| Crystal | Space group | System | Functional | Remark | Result | experiment |
|---|---|---|---|---|---|---|
| Mn3ZnC | Pm-3m | (110) surface, ending in MnZnC over 2 Mn | DFT (r2SCAN) | - | workfunction 4.27 eV | - |
| (10$\bar{1}$4) SnSb$_2$Te$_4$ surface | #166 | terminated by half a plane of Sn, with Te beneath, from the bulk band edges | r2SCAN+rVV10 | - | CBM depth below vacuum 4.14 eV | - |
| TiTaN | #123 | - | DFT (r2SCAN) | - | Fermi-level DOS projected onto Ti 3d orbitals (per eV per Ti atom) 0.51; Fermi-level DOS projected onto Ta 5d orbitals (per eV per Ta atom) 0.31; Fermi-level DOS projected onto N 2p orbitals (per eV per N atom) 0.058 | - |
| GaN(0001)–Al$_2$O$_3$ interface | - | - | r2SCAN with hybrid band edges | a learned potential made the glass; this method failed its lab check | valence band offset (barrier for holes) 1.90 eV; internal photoemission barrier 5.21 eV | the interface of GaN with Al2O3: valence band offset = 1.8 eV (in size, film, plasma-enhanced ALD Al2O3, XPS and UPS) |
| LiTiF$_5$ | #15 | titanium-site tantalum ($\mathrm{Ta_{Ti}}$) | r2SCAN with HSE06 band edges | further charges may be stable | ZPL for capture of a valence-band hole (initial charge state 0) 4.59 eV; relaxation energy E$_{rel}$ (hole capture, initial charge 0) 1.49 eV; mean phonon energy ħω for hole capture at q = 0 72 meV; lower bound to the Huang-Rhys S factor for hole capture at a centre in charge state 0 20.6; classical activation barrier to radiationless hole capture at a centre of charge 0 1.62 eV; free-to-bound emission peak (radiative hole capture, initial q = 0) 3.10 eV | - |
| C54-titanium disilicide | - | +1.6% biaxial strain parallel to (100) | r2SCAN+rVV10 | - | D(E) averaged from about 0.2 eV below to about 0.2 eV above E$_F$ 0.356 states/eV per atom; strain energy E$_s$ 7.926 meV atom⁻¹; average in-plane stress (σ$_{xx}$ + σ$_{yy}$)/2 (tensile > 0) 5.776 GPa | - |
| LaGeBO5 | P31 | - | DFT (r2SCAN) | - | per-axis rms displacement of La atoms from equilibrium at 0 K 0.033 Å; per-axis rms displacement of Ge atoms from equilibrium at 0 K 0.035 Å; per-axis rms displacement of B atoms from equilibrium at 0 K 0.050 Å; per-axis rms displacement of O atoms from equilibrium at 0 K 0.058 Å | - |
| C$_5$HBrClN$_3$S | #14 | - | r2SCAN+rVV10 | - | mean atomic volume 14.9 Å3/atom | volume = 15.42 Å³/atom (200 K, diffraction) |